Calculated properties

Q: What does HSE06 hybrid DFT give for interstitial vanadium diffusion in Si (q = +2, unpaired electrons: 3)?
A: The migration barrier for 3D diffusion is 1.55 eV.

Task: estimate the r2SCAN meta-GGA result for Nb4CTe5 (#12).
Answer: compression modulus 47 GPa

Q: What does r2SCAN meta-GGA give for Zr3ReOsSi2 (I41md)?
A: The magnetic moment per atom is 0.0 μB per atom.

Q: What does r²SCAN+rVV10 give for RbNdTe4 (#125)?
A: The atomic volume is 36 Å^3/atom.
As measured, it has a volume of 36.10 Å³/atom (diffraction).

Task: estimate the HSE06+SOC result for the GaAs/In0.5625Al0.4375As0.25P0.75 heterojunction, strained to GaAs (001).
Answer: conduction band lineup (In0.5625Al0.4375As0.25P0.75 measured from GaAs) 0.240 eV, valence band lineup (GaAs measured from In0.5625Al0.4375As0.25P0.75) 0.505 eV, computed band gap Eg of GaAs 1.304 eV and computed band gap Eg of In0.5625Al0.4375As0.25P0.75 2.049 eV

Q: What does DFT (PBEsol) give for Au3Li (#221)?
A: The min. optical phonon freq. at Γ (imag. as negative) is 92.90 cm^-1, the λep is 0.241 and the conduction-electron mean free path at 300 K is 21.29 nm.

Q: What does r2SCAN meta-GGA give for WNiIr2 (#139)?
A: The interband contribution to ε2 at 0.5 eV is 91, the interband contribution to ε2 at 0.75 eV is 59, the interband contribution to ε2 at 1 eV is 38, the interband contribution to ε2 at 1.25 eV is 33, the interband contribution to ε2 at 1.5 eV is 26 and the interband contribution to ε2 at 2 eV is 28.

Task: estimate the PET-OMat-S (machine-learned potential) result for Fe4Co5Al3 (#44).
Answer: polycrystalline transverse sound velocity 3.767 km/s and Debye temperature (elastic) 553.8 K